When Nb1 Se4 V2 (C2/m) is calculated with r2SCAN+SOC, the magnetic anisotropy constant is 0.48 MJ/m³ and the magnetic anisotropy energy is 0.14 meV per magnetic atom.
When ZnGa4Al (C2/c) is calculated with r2SCAN meta-GGA, the resistivity times mean free path along worst axis is 11.8 ×10⁻¹⁶ Ω m².
When Au1 Ba1 Bi1 Ca1 (F-43m) is calculated with PET-OMAD-S (machine-learned potential), the volume is 30.6 Å³ per atom.
We ran r2SCAN+rVV10 with HSE06 band edges on a tetragonal CuAlSe2 (101)/rhombohedral GeTe (11-20) stack and found that its valence offset (film less substrate) is -1.01 eV and its conduction offset (film less substrate) is 0.594 eV.
When a sheet of Hg6TeS3Se2 (+0.8% biaxial strain in its plane) is calculated with DFT (PBEsol) (remark: doubtful), the ionization energy is 5.25 eV.
When B1 Mg3 N3 (P4/mmm) (+0.75% equibiaxial strain in (100)) is calculated with HSE06 hybrid DFT, the volume is 10.8 Å³ per atom. As measured, unstrained B1 Mg3 N3 (P63/mmc) has a volume of 12.46 Å³/atom (diffraction).
When Na2Zn3(SeO3)4·2H2O (C2/c) is calculated with r2SCAN+rVV10, the volume is 12.6 Å³ per atom.
When holes in AlVO4 (P-1) is calculated with r2SCAN+SOC (remark: The holes are so heavy that they may hop rather than move in bands, which the calculation assumes), the highest power factor over relaxation time (300 K) is 5.7 ×10¹⁰ W/(m K² s).
We ran HSE06 hybrid DFT on Br8 Cs1 Fe2 (C2/m) and found that its calculated band gap is 0.00 eV.
When Hg5 In2 S8 (I-4m2) is calculated with r2SCAN+rVV10, the volume is 25.3 Å³ per atom.
We ran PET-OMat-S (machine-learned potential) on Al1 Si1 Ta1 (Pmn2_1) ((2,2) superlattice) and found that its formation energy is -0.24 eV per atom.
When Cu2 Ga4 Ni1 Sr1 (R-3m) is calculated with r2SCAN meta-GGA, the nearest neighbours (Cu–Ga) is 2.49 Å, the nearest neighbours (Ni–Ga) is 2.52 Å and the nearest neighbours (Sr–Ga) is 3.21 Å.
When Ca2 Cr2 Cs1 H11 (I4/mmm) is calculated with r2SCAN meta-GGA, the energy above hull is 0.0 meV/atom, the cohesive energy is 2.73 eV/atom and the density is 2.70 g/cm³.
We ran r2SCAN meta-GGA on Ca1 Pb3 (Pm-3m) and found that its plasma frequency is 4.43 eV, its rms Fermi velocity is 8.84 ×10⁵ m/s and its resistivity times mean free path is 24.0 ×10⁻¹⁶ Ω m².
When Al1 Ga2 Ni4 Sc1 (R-3m) is calculated with r2SCAN meta-GGA, the quadrupole coupling size (Ga) is 6.37 MHz, the highest NQR line (Ga) is 3.19 MHz, the field gradient Vzz (Al) is -0.40 ×10²¹ V/m², the field gradient's asymmetry (Al) is 0.00, the quadrupole coupling size (Al) is 1.41 MHz and the highest NQR line (Al) is 0.423 MHz.
We ran r2SCAN meta-GGA on Sc1 Si1 V1 (P4/nmm) and found that its mean Bader basin volume (Sc) is 11.8 Å³, its mean Bader basin volume (V) is 12.5 Å³ and its mean Bader basin volume (Si) is 25.4 Å³.